What is the atomic electron affinity of yttrium? It is 0.31 eV.

What is the atomic electron affinity of zirconium? It is 0.43 eV.

The atomic electron affinity of niobium is 0.92 eV.

For molybdenum, the atomic electron affinity is 0.75 eV.

The element ruthenium has an atomic electron affinity of 1.05 eV.

The atomic electron affinity of the rhodium atom is 1.14 eV.

For palladium, the atomic electron affinity is 0.56 eV.

The element silver has an atomic electron affinity of 1.30 eV.

What is the atomic electron affinity of cadmium? It is zero or negative, since the atom doesn't bind an extra electron.

What is the atomic electron affinity of indium? It is 0.38 eV.